First-principles data

r2SCAN predicts that Ti4CuSnC2 (space group P-6m2) has a ħω_p (intraband, unscreened) of 3.49 eV, a smallest principal Drude plasma energy ħω_p of 2.43 eV, a lowest bulk plasmon energy of 15.60 eV, an opaque-surface solar absorptance α$_{sol}$ of 47 %, a T$_{vis}$ of a 10 nm film of 28 % and a width of the hyperbolic region of 0.00 eV.
r2SCAN+rVV10 predicts that trigonal IrSeCl (space group P3m1, #156) has a calculated electronic band gap of 1.8 eV.
r2SCAN gives Si$_{0.5}$Al$_{0.33}$Ca$_{0.17}$O$_{1.665}$ glass (remark: a learned potential made the glass) a zero-frequency dielectric constant of 6.418.
r2SCAN+rVV10 with HSE06 band edges predicts that the ScGe(010) (Cmcm)/Zn$_{2}$SnO$_{4}$(001) (Imma) [spinel (100)] interface (remark: this method failed a lab check: a barrier's change between two metals on one substrate) has a Φ$_{Bn}$ of -0.309 eV and a Φ$_{Bp}$ of 3.12 eV.
r2SCAN gives tetragonal PtMgBa (space group P4/nmm, #129) a barium 5d density of states at the Fermi energy per eV per barium atom of 0.36 and a platinum 5d density of states at the Fermi energy per eV per platinum atom of 0.075.
r2SCAN predicts that trigonal Cu$_{2}$Pt$_{3}$ (space group P$\bar{3}$m1, #164) has a V/N of 14 Å3/atom.
WC gives Ta5Nb3N8 (space group Amm2) a ΔH$_{f}$ of -1.5 eV atom⁻¹.
LDA gives monoclinic InK$_{2}$RbCl$_{4}$ (space group P2/m, #10) a wavenumber of the lowest-lying optical phonon at the Brillouin zone centre (negative if imaginary) of 40.26 cm^-1.
PET-OMAD-S (machine-learned potential) gives rhombohedral TlRbS (space group R3m, #160) a V/N of 33 Å3/atom.
r2SCAN+U gives monoclinic Fe$_{2}$K$_{4}$O$_{5}$ (space group P2$_{1}$/c, #14) a V/N of 17 Å3/atom.
r2SCAN+U+rVV10 gives tetragonal WK$_{2}$Br$_{2}$Cl$_{4}$ (space group I4/m, #87) a principal EFG component V$_{zz}$ at the K site of -0.116 ×10²¹ V/m², an asymmetry parameter η of the K EFG tensor of 0.00, an absolute value of the nuclear quadrupole coupling constant of potassium of 0.169 MHz, a highest ν$_{NQR}$(K) of 0.084 MHz, a principal EFG component V$_{zz}$ at the W site of -17.3 ×10²¹ V/m² and an asymmetry parameter η of the W EFG tensor of 0.00.
r2SCAN gives tetragonal FeTi$_{2}$H$_{2}$ (space group I4/mmm, #139) a wavenumber of the lowest-lying optical phonon at the Brillouin zone centre (negative if imaginary) of 195.1 cm^-1.
r2SCAN predicts that monoclinic Na$_{3}$NdB$_{2}$O$_{6}$ (space group P2$_{1}$/c, #14) has a V/N of 12 Å3/atom. Experimentally, Na3NdB2O6 (P21/c) has a volume of 12.44 Å³/atom (diffraction).
r2SCAN+rVV10 gives monoclinic MoTa$_{2}$SeS$_{5}$ (space group Cm, #8) a modulus of rigidity (G) of 33.9 GPa, a Young's modulus of elasticity of 83.8 GPa, a Poisson's ratio of 0.24, a crystal density of 6.61 g/cm^3, a bulk modulus under hydrostatic loading of 38.5 GPa and an A^U of 5.6.
r2SCAN gives gamma-silver sulfoiodide an elastic stiffness constant C$_{11}$ of 68.7 GPa, an elastic stiffness constant C$_{12}$ of 43.4 GPa, an elastic stiffness constant C$_{13}$ of 36.6 GPa, an elastic stiffness constant C$_{33}$ of 58.8 GPa, an elastic stiffness constant C$_{44}$ of 8.6 GPa and an elastic stiffness constant C$_{14}$ of 0.5 GPa.
PET-OMat-S+D3(BJ) (machine-learned potential) predicts that orthorhombic Be$_{2}$CdS$_{2}$Se (space group C222, #21) (remark: without LO-TO splitting) has a top zone-centre optical mode of 583 cm^-1.
r2SCAN predicts that Pd21Ge8 (space group I41/a) has a ΔH$_{f}$ of -0.5 eV atom⁻¹.
HISS gives trigonal Hg$_{5}$CdS$_{4}$Te$_{2}$ (space group P3m1, #156) (ε_[11$\bar{2}$0] = +3%, uniaxial) a V/N of 29 Å3/atom.
r2SCAN gives iridium (evaluated at temperature T = 600 K) a 3rd-order/2nd-order force ratio in percent for thermal displacements with classical statistics of 21, a four-phonon percentage of the total scattering rate of heat-carrying phonons of 48 and a wave-like tunneling share of κ$_{L}$ in percent of 0.00.
r2SCAN+rVV10 gives tetragonal Y$_{5}$Te$_{4}$S (space group I4/mmm, #139) an yttrium 4d density of states at the Fermi energy per eV per yttrium atom of 0.64, a tellurium 5s density of states at the Fermi energy per eV per tellurium atom of 0.007, a tellurium 5p density of states at the Fermi energy per eV per tellurium atom of 0.089 and a sulfur 3p density of states at the Fermi energy per eV per sulfur atom of 0.041.
r2SCAN gives Pt5PbP (space group P4/mmm) (+2.4% biaxial strain in the (110) plane) a V/N of 17 Å3/atom.
r2SCAN+rVV10 gives BaI4 (space group P-1) a cohesion energy of 2.84 eV atom⁻¹, a crystal density of 5.03 g/cm^3 and a formation enthalpy with spin-orbit coupling of -1.217 eV atom⁻¹.
r2SCAN+rVV10 with HSE06 band edges gives Sn substituting for Sb (Sn$_\text{Sb}$) in tetragonal TiBa$_{4}$Sb$_{4}$ (space group P4$_{2}$/nmc, #137) (growth conditions giving the lowest defect formation energy) a charge-state +3 formation energy (E$_{F}$ at the VB maximum) of 1.47 eV, a charge-state +2 formation energy (E$_{F}$ at the VB maximum) of 1.44 eV, a charge-state +1 formation energy (E$_{F}$ at the VB maximum) of 1.20 eV, a charge-state 0 formation energy (E$_{F}$ at the VB maximum) of 1.38 eV and a charge-state -1 formation energy (E$_{F}$ at the VB maximum) of 2.03 eV.
r2SCAN+U gives monoclinic CaMn$_{3}$O$_{13}$P$_{3}$ (space group P2$_{1}$/m, #11) (evaluated at temperature T = 600 K) a wavenumber below which modes carry 50% of the heat in a polycrystal with 100 nm grains of 102 cm^-1 and a wavenumber below which modes carry 90% of the heat in a polycrystal with 100 nm grains of 414 cm^-1.